Simulation summary

When a Li-for-Zn substitution (LiZn) in ilmenite-type zinc metagermanate is calculated with r²SCAN with HSE06 band edges, the (0/-) defect level above the top of the valence band is 0.94 eV and the (0/-) defect level below the bottom of the conduction band is 3.48 eV.
We ran HSE06+D3(BJ) on AsP (P-3m1) (at 6 GPa) and found that its mean atomic volume is 17.6 Å³ per atom.
When C$_{10}$H$_5$BrF$_6$O$_3$S (P-1) is calculated with HSE06, the computed band gap E$_g$ is 3.94 eV.
When PbBeF6 (P-1) is calculated with r2SCAN, the formation energy from the elements is -2.58 eV per atom.
When the H-vacancy pair (H$_{i}$–Vac$_{N}$) in β-silicon nitride (P6$_3$/m) is calculated with HSE06 (remark: the host may rearrange around v_N–H_i(0)), the (2+/0) defect level above the top of the valence band is 1.64 eV, the (2+/0) defect level below the bottom of the conduction band is 4.13 eV, the (0/2-) defect level above the top of the valence band is 4.14 eV and the (0/2-) defect level below the bottom of the conduction band is 1.64 eV.
We ran r²SCAN+rVV10 on Sr$_2$P$_2$S$_6$ (P2$_1$/c) and found that its mean atomic volume is 23.6 Å³ per atom.
We ran r2SCAN on O on F's site next to a vacancy of Ca in CaF2 (Fm-3m) (remark: O_F–v_Ca(+1) can rearrange into a lower defect; the host may rearrange around O_F–v_Ca(+1); O_F–v_Ca can rearrange into a lower defect; the host may rearrange around O_F(+1); the host may rearrange around v_Ca(0)) and found that its pair binding energy (O$_{F}$ (q = +1) + Vac$_{Ca}$ (q = 0) → (O$_{F}$-Vac$_{Ca}$) (q = +1), > 0 is attractive) is 3.09 eV.
When ZnGa$_2$S$_4$ (zinc thiogallate) (P-42m) is calculated with r2SCAN (remark: without LO-TO splitting), the highest Γ-point phonon frequency is 354 1/cm.
When Co$_3$Ir$_7$ (C2/m) is calculated with r2SCAN, the B$_0$ is 304 GPa.
We ran r²SCAN+rVV10 on Sr$_3$Al$_2$Sb$_4$ (C2/m) and found that its formation energy from the elements is -0.84 eV per atom.
We ran r2SCAN on Li$_6$AuCd$_5$ (Immm) and found that its DOS at E$_F$ with SOC is 0.29 per eV per atom.
When ThFe4P12 (Im-3) is calculated with GW (G₀W₀@r²SCAN), the computed smallest valence-to-conduction band separation at the same k-point is 0.97 eV, the Z factor at the conduction band edge is 0.74, the computed band gap including spin-orbit coupling is 0.96 eV and the computed spin-orbit-corrected direct band-gap energy is 0.96 eV.
We ran Boltzmann equation in PET-MAD, on a structure that the potential relaxed and DFT didn't on TlAgS2 (I-42d) (temperature: 300) and found that its mean lattice thermal conductivity κ$_L$ at 300 K (BTE, machine learning potential) is 1.35 W/(m K), its MLIP-BTE lattice thermal conductivity κ$_L$ in the best-conducting direction at 300 K is 1.43 W/(m K), its lattice contribution to the thermal conductivity at 300 K, minimized over direction (Boltzmann equation, ML interatomic potential) is 1.31 W/(m K), its max/min LTC anisotropy at 300 K (MLIP-BTE) is 1.09, its directionally averaged lattice thermal conductivity κ$_L$ of the isotopically pure crystal at 300 K from the phonon BTE with an ML potential is 1.35 W/(m K) and its average phonon linewidth-to-frequency ratio at 300 K from the Boltzmann transport equation with a machine-learned interatomic potential is 3.60 %.
We ran HSE06 with spin–orbit coupling on n-type carriers in KAuS (Cmcm) and found that its thermoelectric power at 600 K and a carrier density of 1e+18 cm⁻³ is -522 uV/K, its thermoelectric power at 600 K and a carrier density of 1e+19 cm⁻³ is -326 uV/K, its thermoelectric power at 600 K and a carrier density of 1e+20 cm⁻³ is -143 uV/K and its thermoelectric power at 600 K and a carrier density of 1e+21 cm⁻³ is -59 uV/K.
When Ti$_5$As$_3$ (Pnma) is calculated with r2SCAN, the mean atoms-in-molecules (AIM) basin volume for Ti is 11.6 Å³ and the mean atoms-in-molecules (AIM) basin volume for As is 23.3 Å³.
When ZrCO$_4$ (P-1) is calculated with r²SCAN+rVV10, the computed band gap E$_g$ is 4.27 eV.
When UAs$_2$S$_6$ (P4$_2$/m) is calculated with r²SCAN+rVV10, the computed spin-orbit-corrected direct band-gap energy is 0.65 eV.
We ran r²SCAN+rVV10 on Ba$_2$CuGa (R3m) and found that its cohesive energy (E$_{coh}$) is 3.14 eV per atom and its crystal density is 4.47 g/cm³.
When SrPbCu2O2Se2 (P3m1) is calculated with rVV10, the min. optical phonon freq. at Γ (imag. as negative) is 35.58 1/cm.
When LaZnSi$_2$ (P2$_1$/m) (uniaxial [100] strain of +1.5%, laterally clamped) is calculated with PET-OMat-S (machine-learned potential), the elastic strain energy is 1.643 meV/atom and the uniaxial stress (tension positive) is 1.672 GPa.
We ran MACE-MPA-0 (machine-learned potential) on MgAl$_2$Se$_4$ (Cccm) and found that its mean atomic volume is 24.3 Å³ per atom.
We ran r²SCAN+U on CaCo$_2$F$_6$ (P-31m) and found that its μ$_{0M}$ is 0.59 T.
We ran PET-OMAD-S (machine-learned potential) on inverse spinel cadmium stannate (Imma) and found that its direction-averaged lattice contribution to the thermal conductivity at 300 K is 7.289 W/(m K) and its mean κ$_{lat}$ of the monoisotopic crystal at T = 300 K is 7.401 W/(m K).
When Pt$_2$InGe$_2$ (C2/m) is calculated with r2SCAN, the unscreened free-carrier plasma energy ħω_p is 4.89 eV, the minimum principal-axis bare plasma energy ħω_p,min is 4.51 eV, the lowest plasmon energy is 16.72 eV, the solar absorptance at zero transmittance is 44 %, the T$_{lum}$ (film thickness 10 nm) is 18 % and the spectral width of the indefinite-permittivity range is 0.00 eV.
When a sheet of MnFeS2 (P-4m2) (1 layer) is calculated with rVV10 (remark: doubtful: the average over energy may be far from the value at the Fermi level itself, and can even change the other way), the electronic DOS in a window of about ±0.2 eV centered on the Fermi energy is 0.644 states/eV per atom.
When n-type carriers in PdBr$_2$ (palladium(II) bromide) (C2/c) is calculated with HSE06 with spin–orbit coupling, the max. power factor/τ (T = 300 K) is 10 ×10¹⁰ W/(m K² s), the max. power factor/τ (T = 600 K) is 34 ×10¹⁰ W/(m K² s) and the max. power factor/τ (T = 900 K) is 55 ×10¹⁰ W/(m K² s).
We ran a learned potential, on a structure that the potential relaxed and DFT didn't on InBi (Pnnm) and found that its MLIP-relaxed volume (no DFT relaxation) is 35.02 Å³ per atom, its formation energy from a machine-learning potential on its own relaxed structure without DFT relaxation is 0.040 eV per atom and its ΔE$_{MLIP}$ vs. competing phases (MLIP-relaxed, not DFT-relaxed) is 54 meV/atom. Experiment gives InBi (P4/nmm) a volume of 29.88 Å³/atom (diffraction).
We ran r2SCAN on SrTm2O4 (Pnma) and found that its static ε$_r$ is 16.8.
When HfAuAl (P-62m) is calculated with r2SCAN, the N(E$_F$) is 0.27 per eV per atom.
When galena (lead sulfide) (Fm-3m) is calculated with revPBE+D3, the shear modulus of a randomly oriented polycrystal is 32.1 GPa, the orientation-averaged Young's modulus is 81.1 GPa, the isotropic Poisson ratio ν is 0.263, the C$_{11}$ is 149 GPa, the C$_{12}$ is 11.0 GPa and the C$_{13}$ is 11.0 GPa. Experimentally, PbS (Fm-3m) has a shear modulus of 33 GPa (cubic, 293 K, polycrystal average from single-crystal data), a Young's modulus of 70.2 GPa (300 K, from measured sound speeds, ultrasonic pulse-echo), a Poisson's ratio of 0.27 (polycrystal, PECS sintered), a C11 of 127 GPa (rock salt, 300 K) and a C12 of 29.8 GPa (cubic).
We ran r2SCAN on Mg$_{14}$VZn (Amm2) and found that its electric field gradient (EFG) V$_{zz}$ at vanadium nuclei is -0.63 ×10²¹ V/m², its V-site field-gradient asymmetry parameter is 0.86, its modulus of the vanadium nuclear quadrupole coupling e²Qq/h is 0.795 MHz, its max. NQR freq. (V) is 0.157 MHz, its electric field gradient (EFG) V$_{zz}$ at zinc nuclei is -3.12 ×10²¹ V/m² and its Zn-site field-gradient asymmetry parameter is 0.23.
We ran r²SCAN+U on FePtO4 (I41md) and found that its color coordinate L* is 58, its CIE a* is -8, its colour coordinate b* is -1 and its colour coordinate C* (CIELAB) is 8.